Within a Pourbaix diagram (r2SCAN, with tabulated energies of ions and oxides), Ru14B9 (P-6, no. 174) (pH: 7) is found to have a Gibbs free energy relative to the stable Pourbaix phases at 0 V and pH 7 of 0.95 eV/atom, a fraction of atoms, not counting oxygen and hydrogen, that pass into solution or the gas phase at pH 7 and a potential of 0 V of 39 % and a volume of oxygen-bearing solid decomposition products relative to the original volume at 0 V and pH 7 of 0.0.